First-principles data

1. monoclinic Cs2CoO3 (C2/m, No. 12): r2SCAN+rVV10 largest site-resolved magnetic moment 2.74 μB, net magnetization 0.00 T, min(E_non-FM) − E_FM -361.9 meV per magnetic atom
2. triclinic BaMo(BO3)2 (P-1, No. 2): r2SCAN+U largest site-resolved magnetic moment 1.13 μB, net magnetization 0.00 T, min(E_non-FM) − E_FM -3 meV per magnetic atom
3. hexagonal ScVNi6 (P63/mmc, No. 194): r2SCAN meta-GGA largest site-resolved magnetic moment 0.41 μB, net magnetization 0.02 T, abs(P(E_F)) 77 %, min(E_non-FM) − E_FM 5.4 meV per magnetic atom
4. cubic Li4Ru7As6 (Im-3m, No. 229): DFT (PBE) largest site-resolved magnetic moment 0.62 μB, net magnetization 0.19 T, abs(P(E_F)) 23 %, min(E_non-FM) − E_FM 22 meV per magnetic atom
5. rhombohedral CaFe2Cr3O8 (R-3m, No. 166): r2SCAN meta-GGA largest site-resolved magnetic moment 3.45 μB, net magnetization 0.00 T, abs(P(E_F)) 100 %, min(E_non-FM) − E_FM -121 meV per magnetic atom
6. tetragonal manganese aluminum germanide (MnAlGe) (I4/mmm, No. 139): r2SCAN meta-GGA largest site-resolved magnetic moment 3.11 μB, net magnetization 0.00 T, abs(P(E_F)) 0.0 %, min(E_non-FM) − E_FM -12 meV per magnetic atom [measured: MnAlGe (P4/nmm): ordered moment = 1.4 μB (powder, for Mn, neutron diffraction); MnAlGe (tetragonal, P4/nmm): saturation magnetisation = 0.369 T (single crystal, 298 K, magnetization curves)]
7. orthorhombic CoSi2O5 (Cccm, No. 66): r2SCAN+U (remark: the magnetic order is undecided) largest site-resolved magnetic moment 2.52 μB, net magnetization 0.21 T, min(E_non-FM) − E_FM 0.0 meV per magnetic atom
8. rhombohedral NiMn2WO6 (R3, No. 146): r2SCAN+U largest site-resolved magnetic moment 4.15 μB, net magnetization 0.00 T, min(E_non-FM) − E_FM -28.7 meV per magnetic atom
9. orthorhombic PbCuO2 (Imma, No. 74): r2SCAN meta-GGA largest site-resolved magnetic moment 0.55 μB, net magnetization 0.00 T, min(E_non-FM) − E_FM -79 meV per magnetic atom
10. tetragonal KFeSe2 (I-42d, No. 122): r2SCAN+rVV10 largest site-resolved magnetic moment 3.45 μB, net magnetization 0.00 T, min(E_non-FM) − E_FM -446 meV per magnetic atom [measured: KFeSe2 (C2/c): ordered moment = 3 μB (for Fe, moment perpendicular to chain)]
11. cubic Fe2CuGe (F-43m, No. 216): r2SCAN meta-GGA largest site-resolved magnetic moment 2.82 μB, net magnetization 0.00 T, abs(P(E_F)) 0.0 %, min(E_non-FM) − E_FM -14 meV per magnetic atom
12. rhombohedral Mn4Co4CuSn (R-3m, No. 166): DFT (PBE) largest site-resolved magnetic moment 3.07 μB, net magnetization 1.57 T, abs(P(E_F)) 25 %, min(E_non-FM) − E_FM 49.8 meV per magnetic atom
13. monoclinic Li2Sr2MnN4 (Cc, No. 9): r2SCAN meta-GGA largest site-resolved magnetic moment 0.81 μB, net magnetization 0.09 T, abs(P(E_F)) 100 %, min(E_non-FM) − E_FM 11 meV per magnetic atom
14. Na4CuNiS4 (I222): r2SCAN meta-GGA largest site-resolved magnetic moment 1.42 μB, net magnetization 0.00 T, min(E_non-FM) − E_FM -24 meV per magnetic atom
15. Na2FeAgAs2 (P-4m2): r2SCAN meta-GGA largest site-resolved magnetic moment 3.34 μB, net magnetization 0.00 T, min(E_non-FM) − E_FM -252 meV per magnetic atom
16. Cs3FeO3 (P63/m): r2SCAN+rVV10 largest site-resolved magnetic moment 3.37 μB, net magnetization 0.32 T
17. rhombohedral NiZrF6 (R-3, No. 148): r2SCAN meta-GGA largest site-resolved magnetic moment 1.74 μB, net magnetization 0.00 T, min(E_non-FM) − E_FM -2 meV per magnetic atom
18. monoclinic Na3Co2O5 (C2/m, No. 12): r2SCAN+U (remark: the magnetic order is undecided) largest site-resolved magnetic moment 0.71 μB, net magnetization 0.00 T, min(E_non-FM) − E_FM 0.0 meV per magnetic atom
19. tetragonal Mg2FeSb2 (I-42d, No. 122): r2SCAN meta-GGA largest site-resolved magnetic moment 3.23 μB, net magnetization 0.00 T, min(E_non-FM) − E_FM -111 meV per magnetic atom
20. rhombohedral KNiAsO4 (R-3, No. 148): r2SCAN+rVV10 largest site-resolved magnetic moment 1.66 μB, net magnetization 0.00 T, min(E_non-FM) − E_FM -5 meV per magnetic atom [measured: ordered moment = 1.8 μB (for Ni, neutron powder diffraction)]
21. trigonal La2GdN3 (P-3m1, No. 164): r2SCAN meta-GGA largest site-resolved magnetic moment 6.94 μB, net magnetization 0.78 T, min(E_non-FM) − E_FM 0.0 meV per magnetic atom
22. Rb2CoI4 (I-42m): r2SCAN+U+rVV10 largest site-resolved magnetic moment 2.61 μB, net magnetization 0.12 T, min(E_non-FM) − E_FM 1 meV per magnetic atom
23. tetragonal Sc3Ru (I-42m, No. 121): r2SCAN meta-GGA largest site-resolved magnetic moment 0.15 μB, net magnetization 0.08 T, abs(P(E_F)) 13 %, min(E_non-FM) − E_FM 10 meV per magnetic atom
24. LiNiFeV2O8 (P1): r2SCAN+U largest site-resolved magnetic moment 4.00 μB, net magnetization 0.00 T, min(E_non-FM) − E_FM -8 meV per magnetic atom